Computed values

BaCu10P4 (C2/m); DFT-r2SCAN; cell volume per atom 14 Å³ per atom
Mn3Fe2Cr(PO4)6 (P1); r2SCAN+U; spacing between the uppermost valence band and the next one of like spin 0.40 eV; separation of the valence-band edges of the two spin channels 0.09 eV
B2MnO6Ti (R-3), at 600 K; r2SCAN+U; κL along a 5.3 W m-1 K-1; lattice thermal conductivity along the b axis 5.3 W m-1 K-1; lattice thermal conductivity along [001] 3.7 W m-1 K-1
As3BaCu4 (P4/mmm); DFT-r2SCAN; unsigned quadrupole coupling constant (QCC) of Cu 15.3 MHz; highest ν_NQR(Cu) 8.03 MHz
Br2HoI (C2/m); r2SCAN+rVV10 (remark: 4f levels left out); E above hull 2 meV atom⁻¹; D_calc 5.10 g/cm^3; formation energy E_f calculated with spin–orbit coupling (SOC) -1.940 eV atom⁻¹
MgMnP (P4/nmm), silver dopant on a magnesium site, 1 in 8; DFT-r2SCAN; substitution energy E_sub 1.1 eV
MgY2HfO6 (P21/c), N substituting for O (site 3 of 3), 1 in 24; DFT-HSE06; substitution energy E_sub 5.7 eV
CoGeOs2 (F-43m); WC; total magnetic moment per atom 0.4 μB per atom
CdSn4Te5 (I4), on the lattice of Sn4GeTe5; DFT-PBEsol; wavenumber of the lowest-lying optical phonon at the Brillouin zone centre (negative if imaginary) 14.42 cm⁻¹
CaCoTeO5 (C2/c); DFT-HSE06; computed minimum direct band gap 2.76 eV; computed Eg (with SOC) 2.74 eV
4H-SiC with an a-Al0.6Si0.4N1.13 overlayer; r2SCAN with hybrid band edges (remark: a learned potential made the glass; this method failed a lab check: barrier for electrons); electron injection barrier 0.907 eV
Au3B2 (R-3c); DFT-HSE06 (remark: doubtful: it includes the strain energy of another functional's geometry); formation energy per atom 0.6 eV atom⁻¹
As2MnNb6 (P-62m); DFT-r2SCAN; Bader volume averaged over Nb sites 15.8 Å^3; Bader volume averaged over Mn sites 15.2 Å^3; Bader volume averaged over As sites 19.8 Å^3
Mo3S2Te6Ti (Pm), iron dopant on a molybdenum site (next to 2 S and 4 Te), 1 in 6; SevenNet-0 (machine-learned potential) (remark: doubtful: it includes the strain energy of another functional's geometry); substitution energy E_sub 1.3 eV
Fe5Hf4Sc (P4/mmm); DFT-r2SCAN; scandium electric field gradient (Vzz) -0.73 ×10²¹ V/m²; quadrupole asymmetry parameter for scandium 0.00; unsigned quadrupole coupling constant (QCC) of Sc 3.86 MHz; highest ν_NQR(Sc) 0.828 MHz
B3H8Rb (Cmcm); DFT-HSE06; computed minimum direct band gap 7.14 eV; computed Eg (with SOC) 7.12 eV
CuTe2Y (R-3m); r2SCAN+rVV10; computed bandgap 0.6 eV [observed: CuTe2Y (low-temperature trigonal, P-3m1): band gap 0.6 eV (ceramic)]
Cl6TlV (R-3); r2SCAN+rVV10; me* in the ab plane 3.1 m₀; electron effective mass along [001] 1.1 m₀
C10H10Br4 (P2_1/c); r2SCAN+rVV10; mean net atomic charge of C from Bader analysis -0.01 e; mean net atomic charge of H from Bader analysis 0.09 e; mean net atomic charge of Br from Bader analysis -0.18 e
Mn2Ni3O24P6V (R3); DFT-HSE06; computed band gap in one spin channel 2.43 eV
CoFeSnZr (F-43m); DFT-r2SCAN; real permittivity ε′ at 633 nm 9.8; Im(ε) at 633 nm 15
Ge3Se2Te (Cmc2_1); r2SCAN+rVV10; CBM effective mass 0.47 m₀
AsCu3S3Se (Cm), positive charge carriers (holes); HSE06 with spin–orbit coupling; highest power factor normalised by the relaxation time at 300 K 15 ×10¹⁰ W/(m K² s); highest power factor normalised by the relaxation time at 600 K 47 ×10¹⁰ W/(m K² s); highest power factor normalised by the relaxation time at 900 K 84 ×10¹⁰ W/(m K² s)
As7Ga8Sb (F-43m); DFT-r2SCAN; vibrational contribution to the free energy at 50 K 32 meV atom⁻¹; vibrational contribution to the free energy at 100 K 28 meV atom⁻¹; vibrational contribution to the free energy at 200 K 10 meV atom⁻¹; vibrational contribution to the free energy at 298 K -20 meV atom⁻¹; vibrational contribution to the free energy at 600 K -152 meV atom⁻¹; vibrational contribution to the free energy at 1000 K -387 meV atom⁻¹
MoSi2Ta5 (P-4m2); DFT-PBEsol; elastic constant C33 432.0 GPa; elastic constant C44 92.05 GPa; Poisson's ratio (Voigt–Reuss–Hill average) 0.288; longitudinal sound velocity vl (polycrystalline) 5.162 km s⁻¹; transverse sound velocity vt of the polycrystalline aggregate 2.814 km s⁻¹; elastic-constant Debye temperature TD 371.3 K
3R-CuLaO2, vacancy on the copper sublattice; r2SCAN with HSE06 band edges (remark: further charges may be stable); emission FWHM at 300 K for electron capture in charge state 0 0.47 eV
Ac3CeK4O8 (R-3m); r2SCAN+U; E above hull 7 meV atom⁻¹; D_calc 5.85 g/cm^3
Lu2Si2O7 (P43212); DFT-r2SCAN; Lu 5d electron count per atom (filled states) 1.2; Lu 5d-band center vs. VBM (occupied states) -2.87 eV; Lu 4f electron count per atom (filled states) 14; Lu 4f-band center vs. VBM (occupied states) -1.38 eV; Si 3p electron count per atom (filled states) 0.9; Si 3p-band center vs. VBM (occupied states) -4.02 eV
I4/mmm Ca4P2O(001) on Fm-3m BaS(100); r2SCAN+rVV10; work of separation 1.25 J m⁻²; minimum distance across the interface d_min 2.79 Å; interfacial dipole shift 0.426 eV
BaGe3Ru (I4mm); DFT-r2SCAN; imaginary part of the dielectric constant due to interband transitions at 3 eV 12; imaginary part of the dielectric constant due to interband transitions at 5 eV 8.4
As4Cu2La3Zn2 (P-3m1); DFT-r2SCAN; partial DOS of La 5d states at EF per eV and La atom 1.81; partial DOS of La 4f states at EF per eV and La atom 0.13; partial DOS of Cu 3d states at EF per eV and Cu atom 0.13; partial DOS of Zn 3d states at EF per eV and Zn atom 0.013; partial DOS of As 4s states at EF per eV and As atom 0.014; partial DOS of As 4p states at EF per eV and As atom 0.13
InI (indium monoiodide) (Fm-3m); r2SCAN+SOC; cell volume per atom 42 Å³ per atom [observed: InI (Cmcm): volume 37.20 Å³/atom (diffraction)]